DFT results

GGA-PBEsol run on NiAs-type titanium arsenide finished: C13 = 115.4 GPa, C33 = 211.2 GPa, C44 = 127.2 GPa, VRH Poisson's ratio = 0.269, isotropic aggregate V_P = 6.083 km s⁻¹, transverse acoustic velocity v_T in polycrystalline form = 3.422 km s⁻¹
LDA run on CSi3 in P3m1 finished: DOS near E_F (about ±0.2 eV) = 0.219 states/eV per atom, average band velocity magnitude at E_F = 5.699 10⁵ m/s
r²SCAN run on Na2BC3N3 in P-62m finished: ρ = 1.78 g/cm³, formation energy ΔE_cp relative to the most competing phases = 447 meV/atom, crystal binding energy relative to isolated atoms = 5.24 eV atom⁻¹
LDA run on molybdenum ditelluride (MoTe2), sheet, bilayer, one layer rotated by 180°, Te directly above Mo finished: theoretical E_g^dir = 1.188 eV
r²SCAN+rVV10 run on calcium gold phosphide Ca3Au5P4 in R-3m finished: net magnetic moment μ = 0.0 Bohr magnetons per atom
r²SCAN run on lithium thiophosphate (Li3PS4) in I-43m finished: enthalpy of formation = -1.0 eV atom⁻¹
r²SCAN+rVV10 run on potassium copper selenide KCu8Se8 in I4/mmm finished: median-to-maximum ratio of the plasma frequencies along the three principal axes = 1
r²SCAN+U run on LiV2O4 in P21 finished: ρ = 3.93 g/cm³
r²SCAN+rVV10 run on Li2CoF4 in Cmmm finished: theoretical VBM–CBM gap = 1.4 eV
r²SCAN+rVV10 run on cesium potassium cadmium chloride Cs2KCdCl5 in Pmc2_1 finished: net magnetic moment μ = 0.0 Bohr magnetons per atom
r²SCAN+rVV10 run on bismuth iridium sulfide BiIrS in Pca2_1, spin polarisation off finished: G = 85 GPa, modulus of elasticity = 213 GPa
GGA-PBE run on CsCuO in I4/mmm finished: ρ = 4.60 g/cm³, formation energy ΔE_cp relative to the most competing phases = 13 meV/atom, crystal binding energy relative to isolated atoms = 3.41 eV atom⁻¹
HSE run on strontium lead fluoride SrPb2F6 in Immm finished: enthalpy of formation = -3.0 eV atom⁻¹
r²SCAN+rVV10 run on Na3AuPb4 in Pmmn finished: enthalpy of formation = -0.2 eV atom⁻¹
r²SCAN run on Y-Pd-Ga compound YPd2Ga2 in I4/mmm finished: ρ = 8.06 g/cm³, crystal binding energy relative to isolated atoms = 4.42 eV atom⁻¹, DOS at the Fermi level = 0.65 per eV per atom
r²SCAN run on MnFe2Se4 in P222 finished: ρ = 4.40 g/cm³, crystal binding energy relative to isolated atoms = 3.77 eV atom⁻¹
PET-OMAD, anharmonic (SCPH), static frequency at 300 K (on a structure that the potential relaxed and DFT didn't) run on thallium bismuth fluoride TlBiF4 in P4/mmm, temperature: 300 finished: static frequency of the lowest Γ-point optical phonon at 300 K from SCPH with a machine-learned potential = 43 cm^-1
G0W0 from r²SCAN (with r²SCAN's spin-orbit coupling added) run on BaHAt in R-3m finished: theoretical smallest direct gap from G0W0 with spin-orbit coupling = 3.91 eV, theoretical offset of the smallest direct gap above the band gap in G0W0 with SOC = 0.40 eV
GGA-PBEsol run on tetragonal magnesium hydride finished: bulk modulus B_0 = 52 GPa; vs experiment: bulk modulus = 43 GPa (give or take 2, at room temperature)
GGA-PBEsol run on zincblende gallium arsenide finished: Voigt–Reuss–Hill shear modulus = 42.95 GPa, VRH-averaged elastic modulus E = 106.8 GPa, C11 = 109.1 GPa, C12 = 49.46 GPa, C44 = 54.82 GPa, VRH Poisson's ratio = 0.243; vs experiment: shear modulus = 46.6 GPa, Young's modulus = 120 GPa (zincblende), C11 = 119.2 GPa (single crystal), C12 = 53.7 GPa (at room temperature, on a single crystal), C44 = 59.4 GPa (at room temperature, on a single crystal), Poisson's ratio = 0.24
r²SCAN run on potassium borohydride (KBH4) in P6_3mc finished: ε_inf = 2.07, frequency of the lowest Γ-point optical mode = 35 cm^-1, wavenumber of the highest vibrational mode at the Brillouin zone center with TO–LO splitting = 2409 cm^-1
GGA-PBEsol run on gallium aluminum nitride GaAl2N3 in P3m1 finished: C33 = 422.7 GPa, C44 = 97.48 GPa, VRH Poisson's ratio = 0.259, empirically predicted hardness H_V = 17.16 GPa, isotropic aggregate V_P = 9.068 km s⁻¹, transverse acoustic velocity v_T in polycrystalline form = 5.171 km s⁻¹
r²SCAN run on La2Ir7 in R-3m finished: bulk modulus B_0 = 211 GPa
r²SCAN+rVV10 run on lithium iron sulfide Li3Fe5S8 in I-4 finished: ρ = 3.02 g/cm³, crystal binding energy relative to isolated atoms = 4.20 eV atom⁻¹
r²SCAN run on crystal of GaAs with beryllium doping of 10^18.55 per cm³, thermally annealed at 550 °C following 1000 °C growth at anion share 0.57 under hydrogen at 10^−1 bar (remark: in holes, at the solubility limit) finished: log10 of the doping limit in cm⁻³ = 20.85
GGA-PBEsol run on ZrSnO4 in I41/amd finished: enthalpy of formation = -2.4 eV atom⁻¹
HSE run on lithium bismuth titanium oxide LiBiTi2O6 in R3 finished: theoretical VBM–CBM gap = 4.2 eV
PBEsol, harmonic run on lithium silver telluride Li4Ag2Te3 in P-3m1, element: Ag finished: PBEsol frequency of the lowest zone-center optical mode (imaginary given as negative) = 26 cm^-1, PBEsol maximum zone-center phonon frequency without the nonanalytic term = 337 cm^-1, lowest phonon frequency at cell-doubling q-points (PBEsol, negative if imaginary) = -32 cm^-1, GGA-PBEsol frequency of the leading phonon instability (negative, 0 if absent) = -32 cm^-1, maximum lattice vibrational frequency at the PBEsol level = 360 cm^-1
r²SCAN run on calcium cadmium phosphide Ca2CdP2 in Cmc2_1 finished: theoretical VBM–CBM gap = 1.6 eV; vs experiment: optical gap = 1.98 eV (at an unstated temperature, by optical measurements)
GGA-PBEsol run on indium gallium nitride In2GaN3 in P-3m1 finished: wavenumber of the lowest-lying optical phonon at the Brillouin zone centre (negative if imaginary) = 105.4 cm^-1
GLLB-SC run on B3 aluminum arsenide finished: theoretical VBM–CBM gap = 2.5 eV; vs experiment: band gap = 2.16 eV (cubic, indirect)
a learned potential, on a structure that the potential relaxed and DFT didn't run on lithium nickel gallium germanide Li4Ni3GaGe2 in R3m finished: V_MLIP (MLIP-relaxed geometry, not DFT-relaxed) = 12.17 A^3/atom, energy of formation ΔE_f from a machine-learned interatomic potential at the geometry optimized with that potential rather than DFT = -0.342 eV atom⁻¹, energy relative to competing phases from a machine-learning potential, on a geometry optimized with the potential but not with DFT = 63 meV/atom